Computed values

Task: estimate the PBEsol result for Mg2NiCu (Fm-3m).
Answer: lowest optical phonon at the zone centre (negative if imaginary) 114.2 cm⁻¹, mean linear thermal expansion coefficient at 300 K 18.52 10⁻⁶/K, mean Grüneisen parameter at 300 K 1.793, heat capacity at constant pressure at 300 K 95.92 J/(mol K) and entropy at 298.15 K 126.60 J/(mol K)

Q: What does r2SCAN give for Sc2HfS4 (Cmmm)?
A: The energy above hull is 10 meV/atom, the cohesive energy is 5.80 eV/atom, the states at Fermi level is 0.41 per eV per atom, the unenhanced Sommerfeld coefficient is 6.79 mJ/(mol K²), the density is 4.77 g/cm³ and the formation energy with spin-orbit coupling is -2.049 eV/atom.

Q: What does r2SCAN give for Sr2AgAu2 (P4/mbm)?
A: The energy above hull is 42 meV/atom, the cohesive energy is 3.29 eV/atom, the states at Fermi level is 0.32 per eV per atom, the unenhanced Sommerfeld coefficient is 3.80 mJ/(mol K²), the density is 8.28 g/cm³ and the formation energy with spin-orbit coupling is -0.623 eV/atom.

Q: What does r2SCAN give for Sr3ScSn6 (R-3c)?
A: The energy above hull is 74 meV/atom, the cohesive energy is 3.48 eV/atom, the states at Fermi level is 0.55 per eV per atom, the unenhanced Sommerfeld coefficient is 12.9 mJ/(mol K²), the density is 5.60 g/cm³ and the formation energy with spin-orbit coupling is -0.589 eV/atom.

Task: estimate the r2SCAN result for ordered CaIrGa0.5Al1.5 (Cm).
Answer: energy above hull 48 meV/atom, cohesive energy 4.75 eV/atom, states at Fermi level 0.44 per eV per atom, unenhanced Sommerfeld coefficient 4.16 mJ/(mol K²), density 6.41 g/cm³ and formation energy with spin-orbit coupling -0.733 eV/atom

Q: What does r2SCAN+rVV10 give for AgBi2O3F (P21/m)?
A: The isochoric heat capacity (50 K) is 51.8 J/(mol K), the isochoric heat capacity (100 K) is 92.4 J/(mol K), the isochoric heat capacity (200 K) is 135.1 J/(mol K), the isochoric heat capacity (298 K) is 153.3 J/(mol K), the isochoric heat capacity (600 K) is 168.7 J/(mol K) and the isochoric heat capacity (1000 K) is 172.2 J/(mol K).

Task: estimate the r2SCAN+rVV10 result for Pr4CoBr5 (C2/m).
Answer: energy above hull 4 meV/atom, states at Fermi level 0.31 per eV per atom, unenhanced Sommerfeld coefficient 7.2 mJ/(mol K²), density 5.37 g/cm³ and net moment without 4f moments 0.00 μB per formula unit

Task: estimate the r2SCAN result for La6Ag3Ga (P21/m).
Answer: energy above hull 34 meV/atom, cohesive energy 3.78 eV/atom, states at Fermi level 0.83 per eV per atom, unenhanced Sommerfeld coefficient 19.6 mJ/(mol K²) and density 6.91 g/cm³

Q: What does r2SCAN give for Ni2CuZn3 (P4/mmm)?
A: The energy above hull is 3 meV/atom, the cohesive energy is 3.14 eV/atom, the states at Fermi level is 0.34 per eV per atom, the unenhanced Sommerfeld coefficient is 4.86 mJ/(mol K²) and the density is 8.79 g/cm³.

Q: What does r2SCAN give for CeTcMnSi2 (I-4m2)?
A: The energy above hull is 0.0 meV/atom, the cohesive energy is 5.23 eV/atom, the states at Fermi level is 0.59 per eV per atom, the unenhanced Sommerfeld coefficient is 6.95 mJ/(mol K²) and the density is 6.72 g/cm³.

Task: estimate the r2SCAN result for SrAg2Si2 (I4/mmm).
Answer: vibrational entropy (50 K) 22.0 J/(mol K), vibrational entropy (100 K) 65.5 J/(mol K), vibrational entropy (200 K) 133.0 J/(mol K), vibrational entropy (298 K) 178.0 J/(mol K), vibrational entropy (600 K) 262.5 J/(mol K) and vibrational entropy (1000 K) 325.5 J/(mol K)

Q: What does r2SCAN give for Ca2AgAu6 (P-3m1)?
A: The energy above hull is 58 meV/atom, the cohesive energy is 3.56 eV/atom, the states at Fermi level is 0.46 per eV per atom, the unenhanced Sommerfeld coefficient is 9.63 mJ/(mol K²), the density is 12.15 g/cm³ and the formation energy with spin-orbit coupling is -0.499 eV/atom.

Q: What does r2SCAN give for MgInGaSn (F-43m)?
A: The energy above hull is 181 meV/atom, the cohesive energy is 2.48 eV/atom, the states at Fermi level is 0.28 per eV per atom, the unenhanced Sommerfeld coefficient is 2.68 mJ/(mol K²), the density is 5.84 g/cm³ and the formation energy with spin-orbit coupling is 0.074 eV/atom.

Q: What does r2SCAN give for ScHfNi2Sb2 (I-42d)?
A: The energy above hull is 14 meV/atom, the cohesive energy is 4.93 eV/atom, the states at Fermi level is 0.38 per eV per atom, the unenhanced Sommerfeld coefficient is 5.34 mJ/(mol K²), the density is 8.66 g/cm³ and the formation energy with spin-orbit coupling is -0.800 eV/atom.

Task: estimate the PET-OMAD-S (machine-learned potential) result for LiPdIn2 (Fm-3m).
Answer: lowest optical phonon at the zone centre (negative if imaginary) 122.4 cm⁻¹, mean linear thermal expansion coefficient at 300 K 20.25 10⁻⁶/K, mean Grüneisen parameter at 300 K 2.103, heat capacity at constant pressure at 300 K 97.44 J/(mol K) and entropy at 298.15 K 151.76 J/(mol K)

Q: What does r2SCAN give for Sc5InGa3 (P63/mcm)?
A: The energy above hull is 74 meV/atom, the cohesive energy is 4.01 eV/atom, the states at Fermi level is 0.72 per eV per atom, the unenhanced Sommerfeld coefficient is 15.21 mJ/(mol K²) and the density is 4.96 g/cm³.

Q: What does PBEsol+DMFT give for ordered TiS0.5Se0.5Te (P3m1)?
A: The electronic heat capacity coefficient γ is 4.110 mJ/(mol K²).

Q: What does r2SCAN+rVV10 give for a-(SiO2)0.71(K2O)0.194(B2O3)0.097 (remark: a learned potential made the glass)?
A: The vibrational entropy at 300 K is 2.16 k_B per atom and the zero-point energy is 95.1 meV/atom.

Q: What does r2SCAN+rVV10 give for a-(Al2O3)0.361(HfO2)0.395(SiO2)0.245 (remark: a learned potential made the glass)?
A: The vibrational entropy at 300 K is 1.88 k_B per atom and the zero-point energy is 86.3 meV/atom.

Task: estimate the r2SCAN, harmonic, at constant volume result for Cs5Mo4AsO16 (P-1).
Answer: harmonic heat capacity at 298 K by r2SCAN 512 J/(mol K)

Q: What does r2SCAN, quasi-harmonic to first order, at constant pressure, with the electrons' part, if any give for BaMn2P2 (I4/mmm)?
A: The heat capacity at constant pressure at 300 K by r2SCAN is 117.5 J/(mol K).
When it is measured, the heat capacity is 122.7 J/(mol K) (ThCr2Si2-type tetragonal, single crystal, 291 K, heat capacity).

Q: What does r2SCAN give for YIr2Si4 (Pnma)?
A: The energy above hull is 74 meV/atom, the cohesive energy is 6.11 eV/atom, the states at Fermi level is 0.18 per eV per atom, the unenhanced Sommerfeld coefficient is 3.01 mJ/(mol K²), the density is 8.87 g/cm³ and the formation energy with spin-orbit coupling is -0.815 eV/atom.

Q: What does r2SCAN give for Sr3Ag5In6 (Pmmn)?
A: The energy above hull is 31 meV/atom, the cohesive energy is 2.81 eV/atom, the states at Fermi level is 0.39 per eV per atom, the unenhanced Sommerfeld coefficient is 13.0 mJ/(mol K²) and the density is 7.13 g/cm³.

Q: What does r2SCAN give for L12 FeNi3 (Pm-3m)?
A: The isochoric heat capacity (50 K) is 12.4 J/(mol K), the isochoric heat capacity (100 K) is 49.2 J/(mol K), the isochoric heat capacity (200 K) is 82.0 J/(mol K), the isochoric heat capacity (298 K) is 91.2 J/(mol K), the isochoric heat capacity (600 K) is 97.6 J/(mol K) and the isochoric heat capacity (1000 K) is 98.8 J/(mol K).

Task: estimate the PBEsol result for calcite-type gallium borate (GaBO3).
Answer: mean linear thermal expansion coefficient at 300 K 6.189 10⁻⁶/K, mean Grüneisen parameter at 300 K 1.221, heat capacity at constant pressure at 300 K 77.80 J/(mol K) and entropy at 298.15 K 63.80 J/(mol K)

Q: What does r2SCAN+rVV10 give for AuNb2Te4 (P3m1)?
A: The energy above hull is 105 meV/atom, the cohesive energy is 4.27 eV/atom, the states at Fermi level is 0.51 per eV per atom, the unenhanced Sommerfeld coefficient is 8.47 mJ/(mol K²), the density is 8.18 g/cm³ and the formation energy with spin-orbit coupling is -0.351 eV/atom.

Task: estimate the r2SCAN result for Rh6PtZn (C2/m).
Answer: energy above hull 51 meV/atom, cohesive energy 5.08 eV/atom, states at Fermi level 1.09 per eV per atom, unenhanced Sommerfeld coefficient 20.48 mJ/(mol K²), density 13.14 g/cm³ and formation energy with spin-orbit coupling -0.110 eV/atom

Q: What does r2SCAN give for Zr2Ti2GaC3 (P63/mmc)?
A: The energy above hull is 42 meV/atom, the cohesive energy is 6.70 eV/atom, the states at Fermi level is 0.20 per eV per atom, the unenhanced Sommerfeld coefficient is 3.68 mJ/(mol K²) and the density is 5.88 g/cm³.

Q: What does r2SCAN give for Sc2Zn3Ga2 (C2/m)?
A: The energy above hull is 78 meV/atom, the cohesive energy is 3.05 eV/atom, the states at Fermi level is 0.40 per eV per atom, the unenhanced Sommerfeld coefficient is 6.58 mJ/(mol K²) and the density is 5.95 g/cm³.

Q: What does r2SCAN+rVV10 give for Ac2Ni2I (P-6m2)?
A: The energy above hull is 0.0 meV/atom, the cohesive energy is 4.53 eV/atom, the states at Fermi level is 0.78 per eV per atom, the unenhanced Sommerfeld coefficient is 9.20 mJ/(mol K²), the density is 8.28 g/cm³ and the formation energy with spin-orbit coupling is -0.738 eV/atom.

Q: What does r2SCAN give for ZrNbMoIr (F-43m)?
A: The energy above hull is 62 meV/atom, the cohesive energy is 6.71 eV/atom, the states at Fermi level is 0.32 per eV per atom, the unenhanced Sommerfeld coefficient is 3.04 mJ/(mol K²), the density is 11.49 g/cm³ and the formation energy with spin-orbit coupling is -0.494 eV/atom.

Task: estimate the PBEsol+DMFT result for Fe6NO (R-3).
Answer: electronic heat capacity coefficient γ 151.36 mJ/(mol K²)